Computed values

SrMn2Ge2 (strontium manganese germanide) in Fmmm
functional: SevenNet-l3i5 (machine-learned potential)
remark: doubtful: it relaxed to a cell whose proportions differ from the given one's by over 8%
average volume per atom: 19.2 A^3/atom

SbSc2Si in Cmcm
functional: DFT (r2SCAN)
average volume per atom: 21.7 A^3/atom

Ta4AlGe (tantalum aluminum germanide) in I422
functional: DFT (r2SCAN)
average volume per atom: 16.8 A^3/atom

KLiBe2P2 (potassium lithium beryllium phosphide) in P-3m1
functional: DFT (PBEsol)
average volume per atom: 16.6 A^3/atom

C7H5ClN4 in P-1
functional: r2SCAN+rVV10
average volume per atom: 10.9 A^3/atom
experiment: volume = 11.77 Å³/atom (296 K, diffraction)

TaZn5 intermetallic in Cmmm
functional: DFT (r2SCAN)
average volume per atom: 14.6 A^3/atom

SrMoO4 (strontium molybdenum oxide) in P21/c
functional: DFT (r2SCAN)
average volume per atom: 15.6 A^3/atom
experiment: SrMoO4 (I41/a): volume = 14.59 Å³/atom (diffraction)

BaLa2Ir in R-3m, -1% biaxial strain in the (0001) plane
functional: PET-OMat-S (machine-learned potential)
average volume per atom: 40.6 A^3/atom

perovskite AlCTi3, +1.5% uniaxial strain along [110]
functional: r2SCAN-L
average volume per atom: 14.6 A^3/atom

La4AuAsTe2 in P2/m
functional: r2SCAN+rVV10
average volume per atom: 31.8 A^3/atom

Y2CmN3 in P-3m1
functional: DFT (r2SCAN)
average volume per atom: 15.1 A^3/atom

Mo3WTi2C6 (molybdenum tungsten titanium carbide) in P-3m1
functional: hybrid DFT (HSE06)
average volume per atom: 10.1 A^3/atom

barylite-1O (BaBe2O7Si2)
functional: DFT (r2SCAN)
average volume per atom: 11.2 A^3/atom
experiment: volume = 11.17 Å³/atom (diffraction)

Sr3Hf2Ta2N8 (strontium hafnium tantalum nitride) in C2/m
functional: DFT (r2SCAN)
average volume per atom: 14.3 A^3/atom

PSbSc3 in Pmmn
functional: DFT (r2SCAN)
average volume per atom: 21.8 A^3/atom

Ge2La2Se in R-3m
functional: DFT (r2SCAN)
average volume per atom: 26.1 A^3/atom

FeCoZn2 intermetallic in P4mm
functional: DFT (r2SCAN)
average volume per atom: 12.5 A^3/atom

Nb4Ni8Zn3Al in Pm-3m
functional: DFT (r2SCAN)
average volume per atom: 13.0 A^3/atom

ZnC8O4F4·4H2O in P-1
functional: r2SCAN+rVV10
average volume per atom: 9.2 A^3/atom
experiment: volume = 10.02 Å³/atom (293 K, diffraction)

rock-salt AlSb in Fm-3m
functional: DFT (PBEsol)
average volume per atom: 23.1 A^3/atom
experiment: AlSb (F-43m): volume = 28.86 Å³/atom (diffraction)

Mo3GaC2 in P63/mmc
functional: DFT (r2SCAN)
average volume per atom: 12.1 A^3/atom

L12 CrPd3 in Pm-3m
functional: DFT (r2SCAN)
remark: not the ground state
average volume per atom: 14.7 A^3/atom

Sr2CuReN4 (strontium copper rhenium nitride) in P21/m
functional: DFT (r2SCAN)
average volume per atom: 15.3 A^3/atom

Ti3NbIn2 intermetallic in Cmmm
functional: DFT (r2SCAN)
average volume per atom: 18.4 A^3/atom

V4MoRu intermetallic in P4/mmm
functional: DFT (r2SCAN)
average volume per atom: 13.6 A^3/atom

ZnPdV2O6 (zinc palladium vanadium oxide) in Cm
functional: r2SCAN+U
average volume per atom: 11.6 A^3/atom

CuVF6 (copper vanadium fluoride) in P-1
functional: r2SCAN+U
average volume per atom: 12.2 A^3/atom

BaPd3In2 intermetallic in P6/mmm
functional: DFT (r2SCAN)
average volume per atom: 22.0 A^3/atom

U4Tc7Si6 in Im-3m
functional: DFT (r2SCAN)
average volume per atom: 16.2 A^3/atom

Zr6AgBi intermetallic in Fmmm
functional: DFT (r2SCAN)
average volume per atom: 22.5 A^3/atom

ScGa2AlN4 in P2/m
functional: TM
average volume per atom: 9.7 A^3/atom

CaY2S3 (calcium yttrium sulfide) in C2/m
functional: DFT (r2SCAN)
average volume per atom: 21.6 A^3/atom